LiScO2 (space group I41/amd), F on O's site, in the growth that favours it most / r2SCAN with HSE06 band edges (remark: further charges may be stable) / formation energy at the VBM for charge state +1 -4.13 eV / formation energy at the VBM for charge state 0 1.22 eV
Ba6PSe2Br3 (space group C2/m) / r2SCAN+rVV10 / average Ba Bader charge 1.30 e / average P Bader charge -1.99 e / average Se Bader charge -1.52 e / average Br Bader charge -0.93 e
Ca₂ZrPt₃Ge₄ (space group P4̄m2, No. 115) / r2SCAN / DOS at EF 0.37 per eV per atom
PdCu₄Sn (space group F4̄3m, No. 216) / HSE06 / density of electronic states g(E) within roughly 0.2 eV on either side of the Fermi level 0.389 states/eV per atom
CaY₂S₄ (space group Cmcm, No. 63) / r2SCAN / elastic constant C11 143 GPa / elastic constant C12 40.3 GPa / elastic constant C13 34.0 GPa / elastic constant C22 115 GPa / elastic constant C23 52.6 GPa / elastic constant C33 108 GPa
YbRu₂Ge₂ (space group I4/mmm, No. 139) / r2SCAN / C_abs/V of a small sphere in water (400–700 nm) 16 μm²/μm³ / C_abs/V of a small sphere in water (700–1350 nm) 8.0 μm²/μm³
ordered Ga₀.₂₅Al₀.₇₅P (space group P4̄3m, No. 215) / r2SCAN / total (electronic + ionic) dielectric constant 10.0
Cd₂OSe (space group Cmc2₁, No. 36) / r2SCAN / reflectivity at 450 nm 23 % / reflectivity at 550 nm 22 % / reflectivity at 633 nm 22 % / reflectivity at 650 nm 22 %
Mg₄AgIn₂ (space group Cmmm, No. 65) / r2SCAN / interband ε2 at 3 eV 9.0 / interband ε2 at 5 eV 1.4
cobalt(II) telluride (space group P6₃/mmc, No. 194) / r2SCAN / D_calc 8.30 g/cm^3 / energy relative to the most stable decomposition products 86 meV atom⁻¹ / atomization energy per atom 3.54 eV/atom / density of states at the Fermi level 0.31 per eV per atom [experiment: density = 8.77 g/cm³ (B8)]
stannite Ag2CdGeSe4 (space group I-42m), Cd on Ge's site, in the growth that favours it most / r2SCAN+rVV10 with HSE06 band edges / formation energy at the VBM for charge state 0 1.43 eV / formation energy at the VBM for charge state -1 1.84 eV / formation energy at the VBM for charge state -2 2.66 eV
CBrN (space group Pmmn, No. 59), at 4 GPa / HSE06+D3 / lattice constant a 3.620 Å / b-axis lattice constant 5.318 Å / c 5.601 Å / D_calc 3.263 g/cm^3 / average nearest-neighbor distance ⟨dNN⟩ 1.359 Å / shortest N–neighbor distance in the first coordination shell 1.155 Å [experiment: CBrN (Pmmn) at ambient pressure: density = 2.015 g/cm³ (293 K)]
CuAuS (space group Cmcm, No. 63) / r2SCAN / average electron effective mass 0.31 m_0
Ca₂TiWO₆ (space group P2₁/c, No. 14) / r2SCAN+U / size of the Ti NMR quadrupolar coupling CQ 18.4 MHz / highest NQR transition frequency for Ti 3.85 MHz / Vzz at the W nucleus -18.9 ×10²¹ V/m² / (Vxx − Vyy)/Vzz at the W site 0.23
Pd2Cu4Au3 (space group C2/m) / r2SCAN / bulk modulus B0 164 GPa
LaMnAsO₆ (space group P312, No. 149) / PBEsol / V/N 12.1 Å^3/atom
hexagonal CuI(0001)B covered by hexagonal Co(0001), fit 3 / r2SCAN+rVV10 / minimum distance across the interface d_min 2.48 Å / dipole potential step across the interface 0.414 eV
ScW₂Mo₈ (space group C2/m, No. 12) / r2SCAN / elastic constant C11 413 GPa / elastic constant C12 145 GPa / elastic constant C13 156 GPa / elastic constant C22 448 GPa / elastic constant C23 143 GPa / elastic constant C33 426 GPa
cubic Laves phase NdIr₂ / RPBE / enthalpy of formation -0.68 eV/atom [experiment: formation enthalpy = -203 kJ/mol (by direct synthesis calorimetry)]
In₇GeIrO₈ (space group F4̄3m, No. 216) / r2SCAN + SOC (remark: The undoped crystal's own electrons and holes change the coefficient by 10 μV/K or more up to 10¹⁸ per cm³ at 600 K and up to 10²⁰ at 900 K, and the second set's often at heavier doping and lower temperature too. Those values, of which some even have their sign reversed, hang on the gap, and on giving electrons and holes the same relaxation time. r2SCAN usually makes a gap too narrow. HSE06 gives these bands a gap of 1.29 eV; The holes are so heavy that they may hop rather than move in bands, which the calculation assumes) / intrinsic carrier concentration at 600 K 9.4e+16 cm^-3 / intrinsic carrier concentration at 900 K 1.6e+18 cm^-3
MgZn₂O₃ (space group R3m, No. 160), (011̄2) face / r2SCAN / γ_surf 1.59 J m⁻²
Mg₀.₉Sc₀.₁O₁.₀₅–GaN interface / dielectric-dependent PBE0 (remark: a learned potential made the glass) / calculated Eg of the dielectric 5.619 eV
Sc₃InS₆ (space group R3, No. 146) / r2SCAN / phonon free energy at 50 K 39 meV atom⁻¹ / phonon free energy at 100 K 36 meV atom⁻¹ / phonon free energy at 200 K 22 meV atom⁻¹ / phonon free energy at 298 K -3 meV atom⁻¹ / phonon free energy at 600 K -120 meV atom⁻¹ / phonon free energy at 1000 K -335 meV atom⁻¹
YMn₄Ge₆ (space group I4̄2m, No. 121) / r2SCAN / enthalpy of formation -0.13 eV/atom
KBaCuH₄ (space group P2₁/m, No. 11) / r2SCAN + SOC / SOC-induced valence-band spin splitting 0.00 meV / valence-band spin-splitting coefficient α 0.00 eV Å / conduction-band spin splitting 0.00 meV / conduction-band spin-splitting coefficient α 0.00 eV Å
Ba₄BiPO (space group I4mm, No. 107) / r2SCAN + SOC (remark: The undoped crystal's own electrons and holes change the coefficient by 10 μV/K or more up to 10¹⁸ per cm³ at 600 K and up to 10¹⁹ at 900 K, and the second set's often at heavier doping and lower temperature too. Those values hang on the gap, and on giving electrons and holes the same relaxation time. r2SCAN usually makes a gap too narrow. HSE06 gives these bands a gap of 0.69 eV) / intrinsic carrier concentration at room temperature 2.8e+14 cm^-3 / intrinsic carrier concentration at 600 K 1.3e+17 cm^-3 / intrinsic carrier concentration at 900 K 1.6e+18 cm^-3
CsSbBr₆ (space group R3̄, No. 148) / r2SCAN / enthalpy of formation -1.06 eV/atom
3R-YCuO₂, +2% (112̄0) biaxial strain, out-of-plane dimension fixed / WC / elastic strain energy 12.16 meV atom⁻¹ / mean in-plane stress σ∥ (positive = tensile) 6.180 GPa
RbIn₄Br₅ (space group I4/m, No. 87) / r2SCAN+rVV10 (remark: has imaginary modes; without LO-TO splitting) / highest Γ-point phonon frequency 126 cm⁻¹
VAu₂ (space group Immm, No. 71) / r2SCAN (remark: not the ground state; doubtful: it relaxed to a cell whose proportions differ from the given one's by over 8%) / bulk modulus B0 139 GPa
ScSnO2 (space group R-3m), on the lattice of InSnO2 / HISS+SOC / density of electronic states g(E) within roughly 0.2 eV on either side of the Fermi level 0.106 states/eV per atom
C₁₂H₈Cl₂N₂O₄S (space group P1̄, No. 2) / r2SCAN+rVV10 / enthalpy of formation -0.15 eV/atom